Computed values

| Formula | Symmetry | Theory | Remark | Result | expt. |
|---|---|---|---|---|---|
| orthorhombic Ba₄BiS₂ | Cmcm, orthorhombic | r2SCAN+rVV10 | the magnetic order is undecided | maximum local moment m_max 0.09 μ_B; μ0M 0.04 T; absolute value of the spin polarization at EF 57 % | - |
| orthorhombic MnAl₆ | - | DFT (r2SCAN) | - | maximum local moment m_max 1.63 μ_B; μ0M 0.00 T; absolute value of the spin polarization at EF 0.00 % | - |
| LiMnF4 | I41md | r2SCAN+U | - | maximum local moment m_max 3.29 μ_B; μ0M 0.70 T; lowest energy among non-FM spin configurations, referenced to FM 2 meV per magnetic atom | - |
| monoclinic V₂F₅ | C2/c, monoclinic | DFT (r2SCAN) | - | maximum local moment m_max 2.09 μ_B; μ0M 0.67 T; lowest energy among non-FM spin configurations, referenced to FM 3 meV per magnetic atom | - |
| tetragonal ZrNbFe₄Sn₂ | P4/mmm, tetragonal | rev-vdW-DF2 | - | maximum local moment m_max 0.95 μ_B; μ0M 0.00 T; absolute value of the spin polarization at EF 0.00 %; lowest energy among non-FM spin configurations, referenced to FM -28 meV per magnetic atom | - |
| cubic Cs₁₂Rb₃Au₄ | Im-3m, cubic | DFT (r2SCAN) | - | maximum local moment m_max 0.08 μ_B; μ0M 0.00 T; absolute value of the spin polarization at EF 0.00 % | - |
| LaTi7O12 | Cc | r2SCAN+U | - | maximum local moment m_max 0.69 μ_B; μ0M 0.00 T | - |
| cubic YbVO₂ | Fd-3m, cubic | DFT (r2SCAN) | - | maximum local moment m_max 2.08 μ_B; μ0M 0.00 T; lowest energy among non-FM spin configurations, referenced to FM -127.2 meV per magnetic atom | - |
| Fe2AlMoO6 | R3 | hybrid DFT (HSE06) | - | maximum local moment m_max 3.90 μ_B; μ0M 0.82 T | - |
| orthorhombic CuSiO₃ | Pnma, orthorhombic | r2SCAN+U+rVV10 | - | maximum local moment m_max 0.72 μ_B; μ0M 0.00 T; lowest energy among non-FM spin configurations, referenced to FM -16 meV per magnetic atom | - |
| NaFeF3 | Pnma | r2SCAN+U | - | maximum local moment m_max 3.44 μ_B; μ0M 0.00 T; lowest energy among non-FM spin configurations, referenced to FM -26 meV per magnetic atom | ordered moment = 4.25 μB (for Fe, at 2 K, by neutron diffraction, on a powder) |
| orthorhombic MoPO₄ | Cmcm, orthorhombic | DFT (r2SCAN) | - | maximum local moment m_max 1.64 μ_B; μ0M 0.00 T; lowest energy among non-FM spin configurations, referenced to FM -85 meV per magnetic atom | - |
| Mn2VS4 | Imma | DFT (r2SCAN) | the magnetic order is undecided | maximum local moment m_max 4.08 μ_B; μ0M 0.53 T; absolute value of the spin polarization at EF 100 %; lowest energy among non-FM spin configurations, referenced to FM -3 meV per magnetic atom | - |
| La2TiAu4O2 | P-1 | DFT (r2SCAN) | the magnetic order is undecided | maximum local moment m_max 0.64 μ_B; μ0M 0.04 T; absolute value of the spin polarization at EF 7 %; lowest energy among non-FM spin configurations, referenced to FM 0.0 meV per magnetic atom | - |
| trigonal GdZn₃O₄ | P3, trigonal | DFT (r2SCAN) | the magnetic order is undecided | maximum local moment m_max 6.84 μ_B; μ0M 0.09 T; absolute value of the spin polarization at EF 4 %; lowest energy among non-FM spin configurations, referenced to FM -4 meV per magnetic atom | - |
| V2MoSe6 | P-31m | r2SCAN+rVV10 | - | maximum local moment m_max 1.16 μ_B; μ0M 0.00 T; absolute value of the spin polarization at EF 0.00 % | - |
| cubic Zr₆Ru₇Al₁₆ | Fm-3m, cubic | DFT (r2SCAN) | - | maximum local moment m_max 0.20 μ_B; μ0M 0.00 T; absolute value of the spin polarization at EF 0.00 %; lowest energy among non-FM spin configurations, referenced to FM -5 meV per magnetic atom | - |
| hexagonal Laves phase Mn₂Co₃Ge | - | DFT (r2SCAN) | - | maximum local moment m_max 3.84 μ_B; absolute value of the spin polarization at EF 62 %; lowest energy among non-FM spin configurations, referenced to FM 22 meV per magnetic atom | - |
| Sr8V8O23 | I4/mmm | DFT (r2SCAN) | the magnetic order is undecided | maximum local moment m_max 1.10 μ_B; μ0M 0.10 T; absolute value of the spin polarization at EF 90 % | - |
| cubic CoO₂ | Pa-3, cubic | DFT (r2SCAN) | - | maximum local moment m_max 0.34 μ_B; μ0M 0.49 T; absolute value of the spin polarization at EF 89 %; lowest energy among non-FM spin configurations, referenced to FM 26 meV per magnetic atom | - |
| monoclinic Mn₃ZrS₅ | P2/c, monoclinic | r2SCAN+rVV10 | - | maximum local moment m_max 4.29 μ_B; μ0M 0.00 T; lowest energy among non-FM spin configurations, referenced to FM -107 meV per magnetic atom | - |
| tetragonal Fe₂NiB | I-4, tetragonal | DFT (r2SCAN) | - | maximum local moment m_max 2.68 μ_B; μ0M 1.67 T; absolute value of the spin polarization at EF 52 %; lowest energy among non-FM spin configurations, referenced to FM 78 meV per magnetic atom | - |
| tetragonal FeCo₄ | I4/m, tetragonal | DFT (r2SCAN) | - | maximum local moment m_max 2.99 μ_B; μ0M 2.20 T; absolute value of the spin polarization at EF 64 %; lowest energy among non-FM spin configurations, referenced to FM 318 meV per magnetic atom | Fe0.2Co0.8 (alloy): saturation moment per atom = 1.95 μB |
| monoclinic FeV₂S₄ | C2/m, monoclinic | DFT (r2SCAN) | - | maximum local moment m_max 3.34 μ_B; μ0M 0.00 T; absolute value of the spin polarization at EF 100 %; lowest energy among non-FM spin configurations, referenced to FM -54 meV per magnetic atom | - |
| pyrochlore Tl₂Rh₂O₇ | - | SCAN | - | maximum local moment m_max 0.47 μ_B; μ0M 0.18 T; absolute value of the spin polarization at EF 100 %; lowest energy among non-FM spin configurations, referenced to FM 36 meV per magnetic atom | - |
| rhombohedral MnPdF₄ | R-3, rhombohedral | r2SCAN+U | - | maximum local moment m_max 4.27 μ_B; μ0M 0.00 T; lowest energy among non-FM spin configurations, referenced to FM -57 meV per magnetic atom | - |
| monoclinic Ni₆Ir | C2/c, monoclinic | DFT (r2SCAN) | - | maximum local moment m_max 0.88 μ_B; μ0M 0.78 T; absolute value of the spin polarization at EF 63 %; lowest energy among non-FM spin configurations, referenced to FM 34 meV per magnetic atom | - |
| orthorhombic Ti₄Mn₄Al | Pmma, orthorhombic | DFT-PBEsol | - | maximum local moment m_max 1.16 μ_B; μ0M 0.28 T; absolute value of the spin polarization at EF 55 %; lowest energy among non-FM spin configurations, referenced to FM 5 meV per magnetic atom | - |
| monoclinic CoThCl₆ | C2/c, monoclinic | HSE06+D3 | the magnetic order is undecided | maximum local moment m_max 2.67 μ_B; μ0M 0.18 T; lowest energy among non-FM spin configurations, referenced to FM 0.0 meV per magnetic atom | - |
| cubic VRhBi | F-43m, cubic | r2SCAN+rVV10 | - | maximum local moment m_max 1.92 μ_B; μ0M 0.00 T; absolute value of the spin polarization at EF 0.00 %; lowest energy among non-FM spin configurations, referenced to FM -124 meV per magnetic atom | - |
| orthorhombic Li₂MnTiO₄ | Imma, orthorhombic | r2SCAN+U | - | maximum local moment m_max 4.12 μ_B; μ0M 0.00 T; lowest energy among non-FM spin configurations, referenced to FM -34 meV per magnetic atom | - |
| monoclinic Cu₂P₂O₇ | P2₁/m, monoclinic | r2SCAN+rVV10 | - | maximum local moment m_max 0.71 μ_B; μ0M 0.00 T; lowest energy among non-FM spin configurations, referenced to FM -18 meV per magnetic atom | - |